PtNaCsP2 (Cmcm)
functional: r2SCAN+rVV10
distance to the convex hull: 50 meV atom⁻¹
E_coh per atom: 3.66 eV atom⁻¹
volumetric mass density: 5.51 g/cm^3
ΔE_f with SOC: -0.624 eV atom⁻¹

In15Mg4Sr (P4/mmm)
functional: r²SCAN
mean Sr Bader volume: 19.1 Å^3
mean Mg Bader volume: 8.5 Å^3
mean In Bader volume: 29.8 Å^3

Ra2Sc2O5 (Pbam)
functional: r²SCAN
electron band mass: 1.20 m_0

ZrRhIn (Pnma)
functional: r²SCAN
electric field gradient V_zz at In: 9.41 ×10²¹ V/m²
asymmetry parameter of the electric field gradient at In: 0.86
magnitude of the In quadrupole coupling constant: 176 MHz
highest ν_NQR(In): 27.4 MHz

Sr2CaPd6Pt3 (R-3m)
functional: r²SCAN
density of states at the Fermi level with spin-orbit coupling: 0.80 per eV per atom

VTi2B2 (Immm)
functional: r²SCAN
Fermi-level DOS projected onto Ti 3d orbitals (per eV per Ti atom): 0.83
Fermi-level DOS projected onto V 3d orbitals (per eV per V atom): 0.85
Fermi-level DOS projected onto B 2p orbitals (per eV per B atom): 0.10

KGdSe4 (P4/nbm)
functional: r2SCAN+rVV10
m* of holes parallel to the (001) plane: 0.34 m_0
m*_h,∥c: 36 m_0

LaY0.25Sc0.75O3/LaScO3 on BaSnO3(001)
functional: a dielectric-dependent hybrid+SOC
remark: this method failed a lab check: barrier for electrons
conduction band offset ΔE_c (positive if lower in the first layer): -0.127 eV

SnCo3B (Pm-3m)
functional: r²SCAN
D(E_F): 0.39 per eV per atom

Rb4SeS5 (Cm)
functional: GGA-PBEsol
remark: doubtful
relative permittivity ε_r (electronic contribution, averaged over directions): 4.532
mean long-wavelength refractive index: 2.129

CaB2C6 (Fmm2)
functional: r2SCAN+rVV10
calculated band gap: 0.73 eV

Ti2ZrGe (P4_2/n), (001) facet
functional: r²SCAN
surface energy: 1.89 J m⁻²

Ni6Sc5Y (Cmmm)
functional: r²SCAN
D(E_F): 0.65 per eV per atom

Sn2Ti2Te3SSe4 (P1), sheared by +2.4% between the [010] and [001] axes
functional: HSE
lowest q = 0 optical phonon frequency ν_opt (minus sign if imaginary): 30.03 cm^-1

carbon ditelluride (R-3c)
functional: optB86b-vdW
remark: doubtful: it includes the strain energy of another functional's geometry
ΔE_f: 1.17 eV atom⁻¹

Y3Ir2Si4 (C2/m)
functional: r²SCAN
Y 4d PDOS per atom integrated over occupied states: 2.2
occupied Y 4d band centre relative to E_F: -2.77 eV
Ir 5d PDOS per atom integrated over occupied states: 8.1
occupied Ir 5d band centre relative to E_F: -3.65 eV
Si 3p PDOS per atom integrated over occupied states: 2.9
occupied Si 3p band centre relative to E_F: -3.65 eV

beta-elemental tin (I4_1/amd), -1% axial strain in the [001] direction
functional: GFN1-xTB (tight binding)
lowest q = 0 optical phonon frequency ν_opt (minus sign if imaginary): -57.49 cm^-1

Ru3Y5 (P6_3/mcm), pH: 7
functional: a Pourbaix diagram (r2SCAN, with tabulated energies of ions and oxides)
Pourbaix decomposition energy at pH 7 and 0 V: 3.59 eV atom⁻¹
proportion of atoms other than O and H forming aqueous or gaseous species at 0 V and pH 7: 62 %
PBR based on oxygen-containing solid products (pH 7, 0 V): 0.0

ScLuSe2 (P4/mmm)
functional: HSE
density of states within about 0.2 eV of the Fermi energy: 0.465 states/eV per atom
⟨v_F⟩: 7.881 10⁵ m/s
isotropic shear modulus μ (Hill approximation): 34.53 GPa
isotropic Young's modulus in the Voigt–Reuss–Hill (VRH) scheme: 91.77 GPa
C11: 134.8 GPa
C12: 106.5 GPa

AgSc5Se8 (F-43m)
functional: r2SCAN+rVV10
volume: 25.0 Å3/atom

NiAlCrO4 (Imma)
functional: r2SCAN+U
G: 103 GPa
Young's modulus E: 267 GPa

CaPbB2O6 (R-3)
functional: r2SCAN shifted to the HSE06 gap
static index of refraction (electronic only): 1.87
high-frequency dielectric constant ε_∞: 3.50
n at 589 nm: 1.92
double refraction at long wavelengths: 0.133
optical anisotropy Δn (589 nm): 0.154
reciprocal dispersive power: 24

Hf2TiTe2 (I4/mmm)
functional: optB86b-vdW
remark: the magnetic order is undecided
total magnetic moment per atom: 0.00 μ_B/atom

amorphous Fe60Co27B13
functional: r²SCAN
remark: a learned potential made the glass
gravimetric density: 7.770 g/cm^3
average coordination number Z: 12.415
avg. bond length: 2.495 Å
ΔE_f: 0.041 eV atom⁻¹

CoLaSi3 (I4mm), (001) facet, outermost layer La, subsurface Si
functional: r²SCAN
E_vac − E_F: 2.51 eV

Bi3InS6 (R3m), +3% biaxial strain in the (0001) plane
functional: r2SCAN+D3(BJ)
remark: without LO-TO splitting
highest Γ-point phonon frequency: 259 cm^-1

BeHgTe2 (I-42d)
functional: r²SCAN
G: 25 GPa
Young's modulus E: 64 GPa

AuO (C2/c)
functional: HSE
calculated minimum direct band gap: 0.62 eV
calculated electronic band gap E_g with SOC included: 0.09 eV
calculated E_g^dir (with SOC): 0.54 eV

YBa3 (P4/mmm)
functional: GGA-PBEsol
volume: 49.1 Å3/atom

NaAlSe2 (I-42d), +1.6% uniaxial strain along [110], other dimensions held
functional: r²SCAN
reciprocal of the direction-averaged inverse hole effective mass: 0.644 m_0
elastic strain energy: 1.045 meV atom⁻¹
uniaxial stress (tension positive): 0.801 GPa

CsTiI3 (C2/c)
functional: r2SCAN+U+rVV10
mean phonon frequency ⟨ω⟩ for Cs atoms: 40 cm^-1
mean phonon frequency ⟨ω⟩ for Ti atoms: 170 cm^-1
mean phonon frequency ⟨ω⟩ for I atoms: 73 cm^-1

InAlN2 (Pna21), N on Al's site, in equilibrium with the phases into which the crystal would decompose
functional: r2SCAN with HSE06 band edges
E_form (E_F at midgap): 6.19 eV